Simulation summary

[r2SCANh] magnesium titanium oxide Mg2TiO4 in P4_122: magnetic moment = 0.00 μ_B/atom
[MACE-MPA-0+D3(BJ) (machine-learned potential)] indium copper sulfide InCuS2 in R-3m: E_form = -0.42 eV/atom [experimental value: InCuS2 (I-42d): formation enthalpy = -0.5744 eV/atom]
[r²SCAN] PdPt3In intermetallic in Pnma: abs(CQ) for In = 28.9 MHz, highest ν_NQR(In) = 4.81 MHz
[r2SCAN+rVV10] copper indium telluride CuInTe2 in Pmn2_1, at T = 300 K: lattice thermal conductivity along the a axis = 6.0 W/(m·K), lattice thermal conductivity along [010] = 4.8 W/(m·K), lattice part of the thermal conductivity along c = 5.0 W/(m·K) [experimental value: CuInTe2 (chalcopyrite, I-42d): thermal conductivity = 4.9 W/(m K) (300 K)]
[r²SCAN] Fr2BaP2O6 in R-3m: computed energy gap = 4.93 eV
[r²SCAN] Ti2AuSn intermetallic in I4/mmm: interband ε2 at 0.5 eV = 16, interband ε2 at 0.75 eV = 20, interband ε2 at 1 eV = 22, interband ε2 at 1.25 eV = 25, interband ε2 at 1.5 eV = 26, interband ε2 at 2 eV = 21
[HSE06] niobium tungsten ruthenium carbide NbWRuC3 in Amm2: computed energy gap = 0.00 eV
[r²SCAN] Ba3Ag9Au2 intermetallic in Immm: DOS at the Fermi level = 0.32 per eV per atom
[GGA-PBEsol] HfMoCN in Pmn21: bulk modulus B = 279 GPa
[GGA-PBEsol] strontium lanthanum tantalum oxide Sr2LaTaO6 in C2/m: E_form = -3.19 eV/atom
[r²SCAN] lanthanum cobalt germanide LaCo3Ge2 in P6_3/mmc: per-atom electron population of the occupied Ge(4s) states = 1.4, mean energy of the filled germanium 4s states measured from the Fermi level = -9.23 eV, per-atom electron population of the occupied Ge(4p) states = 3.1, mean energy of the filled germanium 4p states measured from the Fermi level = -3.47 eV
[r²SCAN] LaCo2Sn2 in P4/nmm: bulk resistivity times mean free path along the axis where the product is largest = 42.1 ×10⁻¹⁶ Ω m²
[r²SCAN] LiHg2BSe4 in I-4, +3% biaxial strain in the (001) plane (remark: doubtful): εs = 19.8
[r2SCAN-L] silver gold antimonide AgAu2Sb in Pmmm: computed energy gap = 0.00 eV
[r²SCAN] Sr2Mg3Pd2 intermetallic in C2/m: lightness (L*) = 84, a* = 1, color parameter b* = 12, chroma in the CIE L*a*b* colour space = 12
[r²SCAN] Mg5Ag4In in P4/mmm: second-order elastic constant C11 = 77.9 GPa, second-order elastic constant C12 = 57.9 GPa, second-order elastic constant C13 = 57.1 GPa, second-order elastic constant C33 = 70.7 GPa, second-order elastic constant C44 = 42.2 GPa, second-order elastic constant C66 = 46.6 GPa